Q: What does a learned potential, harmonic, at constant volume, on a structure that the potential relaxed and DFT didn't give for MgH(BH<sub>4</sub>) [P2<sub>1</sub>2<sub>1</sub>2<sub>1</sub>]?
A: The harmonic vibrational heat capacity at T = 298 K using a machine-learning force field (MLFF) is 72.1 J/(mol K).

Task: estimate the DFT-PBE result for cubic BAs [F-43m].
Answer: coefficient of linear expansion at 300 K averaged over the three principal axes 4.346 10⁻⁶/K, Grüneisen γ(300 K) 0.836, isobaric heat capacity C<sub>p</sub> at T = 300 K 34.82 J/(mol K) and entropy at 298.15 K 31.90 J/(mol K)
As measured, BAs (F-43m) has a linear thermal expansion coefficient of 3.85 10⁻⁶/K (zinc blende, 298 K, temperature-dependent X-ray diffraction), a Grüneisen parameter of 0.82 (cubic), a heat capacity of 34.99 J/(mol K) (298 K) and a standard entropy of 31.5 J/(mol K) (298 K).

Task: estimate the DFT-PBEsol result for wurtzite BeO (under an applied pressure of 6 GPa).
Answer: lowest ω<sub>opt</sub>(Γ) (< 0 if imaginary) 324.3 cm⁻¹, coefficient of linear expansion at 300 K averaged over the three principal axes 3.685 10⁻⁶/K, α<sub>⊥c</sub>(300 K) 3.871 10⁻⁶/K, linear expansion coefficient α<sub>∥c</sub> at 300 K 3.313 10⁻⁶/K, Grüneisen γ(300 K) 0.857 and isobaric heat capacity C<sub>p</sub> at T = 300 K 25.02 J/(mol K)
When BeO (P63mc) at ambient pressure is measured, the linear thermal expansion coefficient is 8.2 10⁻⁶/K (along c, 301 to 1145 K) and the heat capacity is 25 J/(mol K) (293 K). When BeO (bromellite, P63mc) at ambient pressure is measured, the Grüneisen parameter is 1.27 (298 K). When BeO (hexagonal, P63mc) at ambient pressure is measured, the linear thermal expansion coefficient is 8.5 10⁻⁶/K (single crystal, in the basal plane, 293 to 1073 K). When BeO (wurtzite, P63mc) at ambient pressure is measured, the linear thermal expansion coefficient is 9 10⁻⁶/K (ceramic).

Q: What does r2SCAN, harmonic, at constant volume give for BaCu<sub>2</sub>As<sub>2</sub> [I4/mmm]?
A: The harmonic heat capacity C<sub>V</sub> at 298 K (r2SCAN) is 120.5 J/(mol K).

Q: What does self-consistent phonons (a learned potential corrected by r2SCAN+rVV10, on DFT's structure as the potential relaxed it when warm) give for Rb2PdAs2 [Cmcm] (temperature: 600)?
A: The lowest static phonon frequency in the supercell at 600 K (SCPH, r2SCAN-corrected potential) is 19 cm⁻¹, the static frequency of the softest cell-doubling mode at 600 K (SCPH, r2SCAN-corrected potential) is 25 cm⁻¹, the static SCPH frequency of the lowest zone-center optical mode at 600 K using an r2SCAN-corrected MLIP is 43 cm⁻¹, the σ^A (600 K, SCPH, r²SCAN+rVV10-corrected ML potential) is 0.36, the vibrational contribution to the free energy at 600 K by SCPH with an interatomic potential corrected to the r2SCAN level is -232.2 meV/atom and the SCPH vibrational entropy S<sub>vib</sub> at 600 K (r2SCAN-corrected potential) is 313.5 J/(mol K).

Q: What does PET-OMAD-S (machine-learned potential) give for ordered NaBr<sub>0.25</sub>Cl<sub>0.75</sub> [Pm-3m]?
A: The coefficient of linear expansion at 300 K averaged over the three principal axes is 40.76 10⁻⁶/K, the Grüneisen γ(300 K) is 1.710, the isobaric heat capacity C<sub>p</sub> at T = 300 K is 51.14 J/(mol K) and the entropy at 298.15 K is 76.74 J/(mol K).

Q: What does PET-OMAD-S (machine-learned potential) give for Sr [Im-3m]?
A: The coefficient of linear expansion at 300 K averaged over the three principal axes is 32.02 10⁻⁶/K, the Grüneisen γ(300 K) is 1.391, the isobaric heat capacity C<sub>p</sub> at T = 300 K is 25.66 J/(mol K) and the entropy at 298.15 K is 52.91 J/(mol K).
Measurements on Sr (Fm-3m) find a Grüneisen parameter of 1. Measurements on Sr (alpha, Fm-3m) find a standard entropy of 55.694 J/(mol K) (single crystal, 298.15 K). Measurements on Sr (fcc, Fm-3m) find a linear thermal expansion coefficient of 23 10⁻⁶/K (293 K) and a heat capacity of 26.4 J/(mol K).

Q: What does DFT-PBE give for B2 NiAl [Pm-3m] (under an applied pressure of 7.5 GPa)?
A: The coefficient of linear expansion at 300 K averaged over the three principal axes is 10.30 10⁻⁶/K, the Grüneisen γ(300 K) is 1.844, the isobaric heat capacity C<sub>p</sub> at T = 300 K is 45.38 J/(mol K) and the entropy at 298.15 K is 49.70 J/(mol K).
As measured, NiAl (Pm-3m) at ambient pressure has a linear thermal expansion coefficient of 13.5 10⁻⁶/K (polycrystal, 293 to 473 K, push-rod dilatometry). As measured, NiAl (Pm-3m) at ambient pressure has a heat capacity of 45.9 J/(mol K) (300 K). As measured, NiAl (cubic, Pm-3m) at ambient pressure has a standard entropy of 54.1 J/(mol K) (298 K).

Task: estimate the PBEsol with the coupling to phonons result for rock-salt ScS [Fm-3m].
Answer: electronic specific heat coefficient γ 4.09 mJ/(mol K²)
In experiments on it, the Sommerfeld coefficient is 5.16 mJ/(mol K²) (below 9 K, from the specific heat, on a polycrystal).

Task: estimate the PET-OMAD, quasi-harmonic to first order, at constant pressure (on a structure that the potential relaxed and DFT didn't) result for Hf<sub>2</sub>O [P-3m1].
Answer: MLIP-predicted specific heat at constant pressure at 300 K 69.3 J/(mol K)

Task: estimate the DFT-PBEsol result for ordered Mg<sub>0.5</sub>Hg<sub>0.5</sub>Se<sub>0.5</sub>Te<sub>0.5</sub> [R3m].
Answer: lowest ω<sub>opt</sub>(Γ) (< 0 if imaginary) 30.37 cm⁻¹, coefficient of linear expansion at 300 K averaged over the three principal axes 3.925 10⁻⁶/K, Grüneisen γ(300 K) 0.378, isobaric heat capacity C<sub>p</sub> at T = 300 K 47.88 J/(mol K) and entropy at 298.15 K 87.14 J/(mol K)

Task: estimate the DFT-PBEsol result for Pt [Fm-3m].
Answer: coefficient of linear expansion at 300 K averaged over the three principal axes 8.250 10⁻⁶/K, Grüneisen γ(300 K) 2.570, isobaric heat capacity C<sub>p</sub> at T = 300 K 25.78 J/(mol K) and entropy at 298.15 K 40.67 J/(mol K)
In the lab, it shows a linear thermal expansion coefficient of 8.99 10⁻⁶/K (fcc, 273 to 373 K), a Grüneisen parameter of 2.54 (fcc, 298 K, from expansion, compressibility and heat capacity), a heat capacity of 26.1 J/(mol K) (at STP) and a standard entropy of 41.6 J/(mol K) (298.15 K, evaluated compilation).

Task: estimate the a learned potential, harmonic, at constant volume, on a structure that the potential relaxed and DFT didn't result for ordered YI<sub>0.5</sub>Cl<sub>0.5</sub>O<sub>3</sub> [P1] (element: I).
Answer: harmonic vibrational heat capacity at T = 298 K using a machine-learning force field (MLFF) 94.5 J/(mol K)

Task: estimate the a learned potential, quasi-harmonic to first order, at constant pressure, on a structure that the potential relaxed and DFT didn't result for K<sub>3</sub>YB<sub>2</sub>O<sub>6</sub> [Pbcn].
Answer: MLIP-predicted specific heat at constant pressure at 300 K 216 J/(mol K)

Q: What does PET-OMAD-S (machine-learned potential) give for Ge<sub>5</sub>C<sub>3</sub> [P-43m]?
A: The coefficient of linear expansion at 300 K averaged over the three principal axes is 5.202 10⁻⁶/K, the Grüneisen γ(300 K) is 0.931, the isobaric heat capacity C<sub>p</sub> at T = 300 K is 153.60 J/(mol K) and the entropy at 298.15 K is 156.16 J/(mol K).

Q: What does PET-MAD, harmonic, on a structure that the potential relaxed and DFT didn't give for CsCuCdSe<sub>2</sub> [I-4m2] (element: Cu)?
A: The first phononic band gap edge ratio from a machine-learned interatomic potential (upper/lower, 1 when there is no gap) is 1.36, the ZPE (MLIP) is 16.6 meV/atom, the vibrational contribution to the entropy at T = 298 K (ML potential) is 252.5 J/(mol K), the centroid of the Cu partial VDOS from a machine-learned force field (MLFF) is 52 cm⁻¹, the mean force constant ⟨F⟩ of copper calculated with a machine-learning interatomic potential is 12 N/m and the one-dimensional root-mean-square displacement of copper at 0 K (MLIP) is 0.0756 angstrom.